Compound  Symmetry  Case  Method  Result  lab value
tetragonal Ga2CdO4  #111  -1.2% biaxial strain parallel to (001)  GFN1-xTB (tight binding)  strain energy E_s 1.340 meV atom⁻¹; mean in-plane normal stress in the tension-positive convention -1.204 GPa  -
Ca2BeSi2O7  P-421m  at 600 K  r²SCAN  a-axis κ_ph within one 100 nm crystallite 2.4 W m-1 K-1; b-axis lattice thermal conductivity of a single 100 nm grain 2.4 W m-1 K-1; lattice thermal conductivity along the c axis within a single 100 nm grain 1.5 W m-1 K-1  -
MnV3O9  C2/c  -  r2SCAN+U  stiffness coefficient c46 0.5 GPa  -
monoclinic Cu2MgCa8  #12  -  r²SCAN  unscreened Drude plasma energy 2.77 eV; minimum Drude plasma frequency over polarization directions 2.53 eV; ħω of the lowest plasmon 9.29 eV; plasmonic figure of merit −ε′/ε″ at 633 nm 1.6; solar energy absorption of an opaque layer 27 %; daylight transmittance of a 10 nm film 55 %  -
Ru4Al3In9  P1  -  GGA-PBEsol  wavenumber of the lowest-lying optical phonon at the Brillouin zone centre (negative if imaginary) 45.24 1/cm  -
cubic antiperovskite SnBa3O  -  -  vdW-DF3-opt1  atomic volume 31 Å³/atom  volume 32.34 Å³/atom (diffraction)
tetragonal SnNiAg  #131  -  GGA-PBEsol  average DOS within approximately ±0.2 eV of the Fermi level 0.451 states/eV per atom; Hill shear modulus 38.73 GPa; Hill Young's modulus E_H 104.1 GPa; single-crystal elastic constant C11 173.5 GPa; single-crystal elastic constant C12 42.40 GPa; single-crystal elastic constant C13 104.3 GPa  -
tetragonal Pt6NiFe  #139  -  SevenNet-0 (machine-learned potential)  wavenumber of the lowest-lying optical phonon at the Brillouin zone centre (negative if imaginary) 35.54 1/cm  -